DFT (r2SCAN) run on Y₁₀Ge₃Te₃ (P6̄2m) finished: E_hull = 78 meV atom⁻¹, cohesive energy per atom = 4.73 eV atom⁻¹, electronic DOS g(E_F) = 0.54 per eV per atom, unrenormalised electronic heat capacity coefficient = 20.3 mJ/(mol K²), crystallographic density D_x = 5.92 g/cm³, E_form (SOC) = -0.999 eV atom⁻¹
PBEsol+DMFT run on intermetallic Ni₈AgAu₃ (P6̄m2) finished: Sommerfeld constant = 170.2 mJ/(mol K²)
PET-OMat, harmonic, on a structure that the potential relaxed and DFT didn't run on Mg₅CBi₂ (Pnma) finished: ω_upper/ω_lower of the lowest phonon gap (MLIP, 1 if none) = 1.02, ZPE (MLIP) = 37.1 meV atom⁻¹, vibrational contribution to the entropy at T = 298 K (ML potential) = 274.4 J/(mol K)
PBEsol+DMFT run on FeB-type TiSi (Pnma) finished: Sommerfeld constant = 1.358 mJ/(mol K²)
DFT (r2SCAN) run on Sr2Cu3O5 (Cmmm) finished: mass density at room temperature = 5.55 g/cm³, static bulk modulus = 103 GPa, 0 K bulk modulus = 100 GPa, 300 K bulk modulus = 98 GPa, heat capacity C_p at room temperature = 214 J/(mol K), gravimetric heat capacity (T = 300 K) = 0.480 kJ/(kg K)
DFT (r2SCAN) run on SnSi₅C₆ (Pmm2) finished: lowest optical phonon frequency at Γ (imaginary shown as negative) = 143.8 cm⁻¹, isotropically averaged linear thermal expansion coefficient (TEC) at room temperature = 2.597 ppm/K, heat-capacity-weighted average of the mode Grüneisen parameters at room temperature = 0.763, heat capacity at constant pressure (300 K) = 172.0 J/(mol K), standard entropy at 298.15 K = 122.9 J/(mol K)
PBEsol+DMFT run on NiAsTe (P3m1) finished: Sommerfeld constant = 3.357 mJ/(mol K²)
DFT (r2SCAN) run on Sc₆SeO₁₂ (R3̄) finished: phonon entropy S_ph(50 K) = 8 J/(mol K), phonon entropy S_ph(100 K) = 49 J/(mol K), phonon entropy S_ph(200 K) = 177 J/(mol K), phonon entropy S_ph(298 K) = 298 J/(mol K), phonon entropy S_ph(600 K) = 578 J/(mol K), phonon entropy S_ph(1000 K) = 806 J/(mol K)
DFT (r2SCAN) run on intermetallic Fe₃Co₄Rh (P4/mmm) finished: E_hull = 34 meV atom⁻¹, cohesive energy per atom = 4.93 eV atom⁻¹, electronic DOS g(E_F) = 0.72 per eV per atom, unrenormalised electronic heat capacity coefficient = 13.52 mJ/(mol K²), crystallographic density D_x = 8.94 g/cm³
DFT (r2SCAN) run on zirconium ruthenium iridium silicide Zr₂RuIr₃Si₄ (P4̄m2) finished: E_hull = 40 meV atom⁻¹, cohesive energy per atom = 6.73 eV atom⁻¹, electronic DOS g(E_F) = 0.40 per eV per atom, unrenormalised electronic heat capacity coefficient = 9.5 mJ/(mol K²), crystallographic density D_x = 10.27 g/cm³, E_form (SOC) = -0.951 eV atom⁻¹
r2SCAN+rVV10 run on chromium molybdenum selenide Cr₃MoSe₈ (Pm) finished: C_v(50 K) = 68 J/(mol K), C_v(100 K) = 169 J/(mol K), C_v(200 K) = 252 J/(mol K), C_v(298 K) = 276 J/(mol K), C_v(600 K) = 293 J/(mol K), C_v(1000 K) = 298 J/(mol K)
DFT (r2SCAN) run on intermetallic Ti₂V₅Mo₄ (C2/m) finished: E_hull = 45 meV atom⁻¹, cohesive energy per atom = 5.08 eV atom⁻¹, electronic DOS g(E_F) = 1.16 per eV per atom, unrenormalised electronic heat capacity coefficient = 30.1 mJ/(mol K²), crystallographic density D_x = 7.58 g/cm³
PET-OMat, harmonic, at constant volume, on a structure that the potential relaxed and DFT didn't run on intermetallic TaFe₂Rh (P4/mmm) finished: harmonic heat capacity at 298 K by a learned potential = 93.6 J/(mol K)
DFT (r2SCAN) run on niobium oxide NbO₂ (P1̄) finished: phonon entropy S_ph(50 K) = 2.7 J/(mol K), phonon entropy S_ph(100 K) = 11.7 J/(mol K), phonon entropy S_ph(200 K) = 33.9 J/(mol K), phonon entropy S_ph(298 K) = 54.0 J/(mol K), phonon entropy S_ph(600 K) = 99.0 J/(mol K), phonon entropy S_ph(1000 K) = 135.3 J/(mol K) [measured: NbO2 (I41/a): standard entropy 54.51 J/(mol K) (298.15 K, evaluated compilation)]
DFT (r2SCAN) run on rhodium germanide RhGe (P2₁/c) finished: E_hull = 64 meV atom⁻¹, cohesive energy per atom = 5.15 eV atom⁻¹, electronic DOS g(E_F) = 0.11 per eV per atom, unrenormalised electronic heat capacity coefficient = 0.52 mJ/(mol K²), crystallographic density D_x = 10 g/cm³ [measured: RhGe (P213): Sommerfeld coefficient 2.9 mJ/(mol K²) (from 4 to 7 K, from the heat capacity, on a polycrystal); RhGe (Pnma): density 9.7 g/cm³ (experimental, not X-ray)]
DFT (r2SCAN) run on Ba(ClO₄)₂·3H₂O (P6₃/m) finished: phonon entropy S_ph(50 K) = 54 J/(mol K), phonon entropy S_ph(100 K) = 138 J/(mol K), phonon entropy S_ph(200 K) = 276 J/(mol K), phonon entropy S_ph(298 K) = 384 J/(mol K), phonon entropy S_ph(600 K) = 626 J/(mol K), phonon entropy S_ph(1000 K) = 834 J/(mol K) [measured: standard entropy 393 J/(mol K) for Ba(ClO4)2(H2O)3]
DFT (r2SCAN) run on calcium magnesium palladium silicide Ca₂MgPd₄Si₃ (P4̄m2) finished: E_hull = 39 meV atom⁻¹, cohesive energy per atom = 4.39 eV atom⁻¹, electronic DOS g(E_F) = 0.50 per eV per atom, unrenormalised electronic heat capacity coefficient = 11.7 mJ/(mol K²), crystallographic density D_x = 5.64 g/cm³
r2SCAN+rVV10 run on Si₂₈.₈Al₁₀.₇O₃₄.₅N₂₆ glass (remark: a learned potential made the glass) finished: phonon entropy S_ph (T = 300 K) = 1.42 k_B per atom, energy of zero-point motion = 104 meV atom⁻¹
DFT (PBEsol) run on trigonal BaSi2 (P-3m1), at 1 GPa finished: standard entropy at 298.15 K = 94.65 J/(mol K)
DFT (r2SCAN) run on Ba₄OF₆ (P6₃mc) finished: C_v(50 K) = 89 J/(mol K), C_v(100 K) = 173 J/(mol K), C_v(200 K) = 236 J/(mol K), C_v(298 K) = 255 J/(mol K), C_v(600 K) = 270 J/(mol K), C_v(1000 K) = 273 J/(mol K)
DFT (r2SCAN) run on intermetallic VCo₄Zn₃ (I4/mmm) finished: E_hull = 67 meV atom⁻¹, cohesive energy per atom = 3.54 eV atom⁻¹, electronic DOS g(E_F) = 0.42 per eV per atom, unrenormalised electronic heat capacity coefficient = 7.84 mJ/(mol K²), crystallographic density D_x = 8.54 g/cm³
r2SCAN+rVV10 run on silver-germanium-arsenic-selenium glass (21 at.% Ag, 9 at.% Ge, 23 at.% As and 47 at.% Se) (remark: a learned potential made the glass) finished: phonon entropy S_ph (T = 300 K) = 5.18 k_B per atom, energy of zero-point motion = 24.2 meV atom⁻¹
DFT (r2SCAN) run on Rh6Ga5Al (Immm) finished: E_hull = 1 meV atom⁻¹, cohesive energy per atom = 5.00 eV atom⁻¹, electronic DOS g(E_F) = 0.31 per eV per atom, unrenormalised electronic heat capacity coefficient = 8.8 mJ/(mol K²), crystallographic density D_x = 10.2 g/cm³
PBEsol+DMFT run on CaCo₂SiSb (I4mm), +2.4% equibiaxial strain in (001), other strain components zero finished: Sommerfeld constant = 12.725 mJ/(mol K²)